First-principles data

As2BiLa6S3 in #12 | r2SCAN+rVV10 | shear modulus 41.7 GPa | elastic modulus (E) 105 GPa | transverse contraction ratio 0.26 | density ρ 6.27 g/cm3 | bulk modulus −V(∂P/∂V) 73.6 GPa | universal anisotropic index 1.4
IrOSc3 in #63 | DFT (r2SCAN) | shear modulus 55.3 GPa | elastic modulus (E) 146 GPa | transverse contraction ratio 0.32 | density ρ 7.07 g/cm3 | bulk modulus −V(∂P/∂V) 131 GPa | universal anisotropic index 0.47
Ba3Pd3Sn in #63 | DFT (r2SCAN) | shear modulus 14.1 GPa | elastic modulus (E) 38.1 GPa | transverse contraction ratio 0.35 | density ρ 6.92 g/cm3 | bulk modulus −V(∂P/∂V) 42.2 GPa | universal anisotropic index 0.18
beta-thorium chloride | r2SCAN+rVV10 | shear modulus 20.5 GPa | elastic modulus (E) 52.6 GPa | transverse contraction ratio 0.28 | density ρ 4.60 g/cm3 | bulk modulus −V(∂P/∂V) 37.0 GPa | universal anisotropic index 1.6; vs lab value: density 4.6 g/cm³ (tetragonal)
Co2PdSe4 in #227 | DFT (r2SCAN) | shear modulus 27.3 GPa | elastic modulus (E) 75.6 GPa | transverse contraction ratio 0.38 | density ρ 7.05 g/cm3 | bulk modulus −V(∂P/∂V) 107 GPa | universal anisotropic index 0.59
Au4Hf in #87 | DFT (PBEsol) | shear modulus 46 GPa | elastic modulus (E) 128 GPa
Sr2In2S3 in I213 | r2SCAN+rVV10 | shear modulus 16 GPa | elastic modulus (E) 42 GPa
Pd9YZr2 in #123 | DFT (r2SCAN) | shear modulus 81.4 GPa | elastic modulus (E) 210 GPa | transverse contraction ratio 0.29 | density ρ 10.4 g/cm3 | bulk modulus −V(∂P/∂V) 168 GPa | universal anisotropic index 0.17
O4RhScZn in #74 | DFT (r2SCAN) | shear modulus 60.2 GPa | elastic modulus (E) 163 GPa | transverse contraction ratio 0.35 | density ρ 5.81 g/cm3 | bulk modulus −V(∂P/∂V) 178 GPa | universal anisotropic index 0.27
Al6Co8LuY9 in #6 | DFT (r2SCAN) | shear modulus 38 GPa | elastic modulus (E) 96 GPa
C3Nb2S2Ta2 in #160 | r2SCAN+D4 | shear modulus 67 GPa | elastic modulus (E) 166 GPa
In2Zn in #140 | DFT (r2SCAN) | shear modulus 9.7 GPa | elastic modulus (E) 27.4 GPa | transverse contraction ratio 0.41 | density ρ 7.39 g/cm3 | bulk modulus −V(∂P/∂V) 49.2 GPa | universal anisotropic index 0.32
CaCuZn3 in #63 | DFT (r2SCAN) | shear modulus 17.7 GPa | elastic modulus (E) 48.8 GPa | transverse contraction ratio 0.38 | density ρ 5.56 g/cm3 | bulk modulus −V(∂P/∂V) 63.7 GPa | universal anisotropic index 2.0
Co5Al4Ge in P4/mmm | DFT (r2SCAN) | shear modulus 110 GPa | elastic modulus (E) 274 GPa | transverse contraction ratio 0.25 | density ρ 6.86 g/cm3 | bulk modulus −V(∂P/∂V) 183 GPa | universal anisotropic index 0.29
Al2O8SiV3 in #38 | r2SCAN+U | shear modulus 103 GPa | elastic modulus (E) 264 GPa
hexagonal Mn3Ge in P63/mmc | DFT (r2SCAN) | shear modulus 61 GPa
cubic barium metastannate | DFT (r2SCAN) | shear modulus 103 GPa | elastic modulus (E) 253 GPa; vs lab value: shear modulus 99.9 GPa (cubic, ceramic, 298 K, about 95% dense), Young's modulus 244 GPa (powder, ultrasonic pulse-echo)
AlSc in #55 | DFT (r2SCAN) | shear modulus 47.1 GPa | elastic modulus (E) 118 GPa | transverse contraction ratio 0.25 | density ρ 3.08 g/cm3 | bulk modulus −V(∂P/∂V) 80.1 GPa | universal anisotropic index 1.7
EuHI in P4/nmm | r2SCAN+rVV10 | shear modulus 16.4 GPa | elastic modulus (E) 39.9 GPa | transverse contraction ratio 0.21 | density ρ 6.30 g/cm3 | bulk modulus −V(∂P/∂V) 17.2 GPa | universal anisotropic index 4.2
CaPtIn2 in Cmcm | DFT (r2SCAN) | shear modulus 33 GPa | elastic modulus (E) 87 GPa
BeCuGaSe3 in #122 | DFT (r2SCAN) | shear modulus 38 GPa | elastic modulus (E) 98 GPa
Ca5Ni15B4 in P63/mmc | DFT (r2SCAN) | shear modulus 63.5 GPa | elastic modulus (E) 164 GPa | transverse contraction ratio 0.29 | density ρ 6.13 g/cm3 | bulk modulus −V(∂P/∂V) 130 GPa | universal anisotropic index 0.07
GeMn6Si in #123 | DFT (r2SCAN) | shear modulus 75.0 GPa | elastic modulus (E) 175 GPa | transverse contraction ratio 0.17 | density ρ 6.74 g/cm3 | bulk modulus −V(∂P/∂V) 87.5 GPa | universal anisotropic index 0.57
C2ScZr2 in #71 | DFT (r2SCAN) | shear modulus 107 GPa | elastic modulus (E) 257 GPa | transverse contraction ratio 0.20 | density ρ 5.32 g/cm3 | bulk modulus −V(∂P/∂V) 140 GPa | universal anisotropic index 0.28
Au2OSc4 in #139 | DFT (r2SCAN) | shear modulus 23.0 GPa | elastic modulus (E) 64.5 GPa | transverse contraction ratio 0.40 | density ρ 7.56 g/cm3 | bulk modulus −V(∂P/∂V) 110 GPa | universal anisotropic index 3.3
AgB2Ba2NaO6 in #14 | DFT (r2SCAN) | shear modulus 22 GPa | elastic modulus (E) 57 GPa
Hf3NbC4 in Cmmm | DFT (r2SCAN) | shear modulus 208 GPa | elastic modulus (E) 494 GPa | transverse contraction ratio 0.19 | density ρ 11.6 g/cm3 | bulk modulus −V(∂P/∂V) 264 GPa | universal anisotropic index 0.02
LiZnPO4 in Pna21 | DFT (r2SCAN) | shear modulus 31 GPa | elastic modulus (E) 80 GPa
ZrPdAu4 in C2/m | DFT (r2SCAN) | shear modulus 45.0 GPa | elastic modulus (E) 124 GPa | transverse contraction ratio 0.37 | density ρ 15.6 g/cm3 | bulk modulus −V(∂P/∂V) 164 GPa | universal anisotropic index 0.97
O4TiV2 in #74 | r2SCAN+U | shear modulus 60 GPa | elastic modulus (E) 164 GPa
BaF12V2 in #5 | r2SCAN+rVV10 | shear modulus 6.1 GPa | elastic modulus (E) 16.9 GPa | transverse contraction ratio 0.37 | density ρ 3.69 g/cm3 | bulk modulus −V(∂P/∂V) 22.0 GPa | universal anisotropic index 14
Ag2LaPd4 in #139 | DFT (r2SCAN) | shear modulus 31.0 GPa | elastic modulus (E) 85.8 GPa | transverse contraction ratio 0.38 | density ρ 10.2 g/cm3 | bulk modulus −V(∂P/∂V) 122 GPa | universal anisotropic index 0.78